Q: What does r2SCANh give for Cs4KBaNi6O12 (P-1)?
A: The net magnetic moment μ is 0.0 Bohr magnetons per atom.

Q: What does r2SCAN+SOC give for FePt₂Ni (P4/mmm) (-2.25% uniaxial strain along [001])?
A: The net magnetic moment μ is 1.3 Bohr magnetons per atom.

Q: What does DFT (r2SCAN) give for WFeB₂ (Pnma)?
A: The net magnetic moment μ is 0.0 Bohr magnetons per atom.

Task: estimate the hybrid DFT (HSE06) result for NpOSe (P4/nmm) (+2.4% uniaxial strain along [100]) (remark: doubtful: the cells may be in different spin or electronic states, so their differences needn't come from the stated change).
Answer: net magnetic moment μ 1.0 Bohr magnetons per atom

Q: What does DFT (r2SCAN) give for WNi9Sb2 (P4/mmm)?
A: The net magnetic moment μ is 0.1 Bohr magnetons per atom.

Task: estimate the DFT (r2SCAN) result for Sr₄ON₂ (P2/m).
Answer: net magnetic moment μ 0.0 Bohr magnetons per atom

Task: estimate the sX-LDA result for NiRhF₆ (R-3).
Answer: net magnetic moment μ 0.4 Bohr magnetons per atom

Task: estimate the r2SCAN+rVV10 result for K₂MnS₂ (Ibam).
Answer: net magnetic moment μ 0.0 Bohr magnetons per atom

Task: estimate the DFT (r2SCAN) result for ScPd₅Si (P4/mmm).
Answer: net magnetic moment μ 0.0 Bohr magnetons per atom

Task: estimate the r2SCAN+U result for Cs₂TlVF₆ (R-3m).
Answer: net magnetic moment μ 0.2 Bohr magnetons per atom

Q: What does r2SCAN+U+rVV10 give for CaAgCoCl₅ (C2/c)?
A: The net magnetic moment μ is 0.0 Bohr magnetons per atom.

Task: estimate the hybrid DFT (HSE06) result for LiYbRhSb (F-43m) (remark: 4f moments left out).
Answer: net magnetic moment μ 0.0 Bohr magnetons per atom

Q: What does MVS give for Ni₃Pt₄Cu (P4/mmm)?
A: The net magnetic moment μ is 0.5 Bohr magnetons per atom.

Task: estimate the DFT (r2SCAN) result for β-Sr₂GeN₂.
Answer: net magnetic moment μ 0.0 Bohr magnetons per atom

Q: What does r2SCAN+U give for Zn2Mn3O8 (C2/m)?
A: The net magnetic moment μ is 0.7 Bohr magnetons per atom.

Q: What does DFT (r2SCAN) give for Ti₂VFe (P4/mmm)?
A: The net magnetic moment μ is 0.0 Bohr magnetons per atom.

Q: What does hybrid DFT (HSE06) give for AgAlTeS (I212121)?
A: The net magnetic moment μ is 0.0 Bohr magnetons per atom.

Q: What does r2SCAN+rVV10 give for BaPtBi (P63/mmc)?
A: The net magnetic moment μ is 0.1 Bohr magnetons per atom.

Q: What does r2SCAN+rVV10 give for Y₁₀SiSb₅ (Pmc2₁)?
A: The net magnetic moment μ is 0.1 Bohr magnetons per atom.

Q: What does DFT (r2SCAN) give for TaNbCH (P3m1)?
A: The net magnetic moment μ is 0.0 Bohr magnetons per atom.

Task: estimate the r2SCAN+rVV10 result for Ge₂SiSe₄Br₄ (P222₁).
Answer: net magnetic moment μ 0.0 Bohr magnetons per atom

Task: estimate the DFT (r2SCAN) result for FeGe (Cmcm).
Answer: net magnetic moment μ 0.0 Bohr magnetons per atom
Experiment gives FeGe (P213) a net moment of 0.5 μB/atom (on a bulk sample).

Q: What does DFT (LDA) give for Mn₂NiO₈ (P-3) (spins 120° spiral)?
A: The net magnetic moment μ is 0.0 Bohr magnetons per atom.

Q: What does DFT (PBEsol) give for a NbNi₈(100) slab (I4/mmm) (15.0 Å film)?
A: The net magnetic moment μ is 0.2 Bohr magnetons per atom.

Task: estimate the r2SCAN+U result for Fr₂CeAgBr₆ (Fm-3m).
Answer: net magnetic moment μ 0.1 Bohr magnetons per atom

Q: What does r2SCAN+rVV10 give for TlCeHgTe₃ (Cmcm)?
A: The net magnetic moment μ is 0.0 Bohr magnetons per atom.

Task: estimate the r2SCAN+rVV10 result for VMoO5F (Pm).
Answer: net magnetic moment μ 0.0 Bohr magnetons per atom

Task: estimate the r2SCAN+U result for NaLiMoF6 (C2/c).
Answer: net magnetic moment μ 0.2 Bohr magnetons per atom

Task: estimate the DFT (r2SCAN) result for Fr₂KPdF₆ (I4/mmm).
Answer: net magnetic moment μ 0.0 Bohr magnetons per atom

Q: What does r2SCAN+U give for Rb₂MnV₂O₇ (P4₂/mnm)?
A: The net magnetic moment μ is 0.0 Bohr magnetons per atom.

Q: What does revTPSS give for C15 TmPt₂ (remark: 4f moments left out)?
A: The net magnetic moment μ is 0.0 Bohr magnetons per atom.

Task: estimate the r2SCAN+U result for Ac₂FeNpO₈ (P-1).
Answer: net magnetic moment μ 0.2 Bohr magnetons per atom